First-principles data

## Ta2Rh2In [#139]
DFT (PBEsol) results
mean atomic volume: 17 Å³/atom

## Bi3AsSe3Te3 [#160]
DFT-LDA results
mean atomic volume: 29 Å³/atom

## CoPdNi2 [#160]
PET-OMat-S (machine-learned potential) results
mean atomic volume: 12 Å³/atom

## Mg3Cu3Ga8 [#71]
r2SCAN meta-GGA results
mean atomic volume: 16 Å³/atom

## KSiH3 (potassium silanide) [#62]
HSE06+D3 results
mean atomic volume: 15 Å³/atom
experiment: volume 16.26 Å³/atom (diffraction)

## Rb2B4O5(OH)4·H2O [#2]
r2SCAN meta-GGA results
mean atomic volume: 11 Å³/atom

## LaMg4Rh2 [#136]
r2SCAN meta-GGA results
mean atomic volume: 20 Å³/atom

## RhPdP [P4/nmm]
r2SCAN meta-GGA results
mean atomic volume: 14 Å³/atom

## Pt2Ge3Se5 [#166], external pressure of 6 GPa
DFT (PBEsol) results
mean atomic volume: 18 Å³/atom

## ScSi (scandium monosilicide) [#63]
r2SCAN meta-GGA results
mean atomic volume: 19 Å³/atom

## Li5NBr2 [Immm]
r2SCAN meta-GGA results
mean atomic volume: 17 Å³/atom

## In2AlBAs4 [Amm2], at 2 GPa
r2SCAN meta-GGA results
mean atomic volume: 22 Å³/atom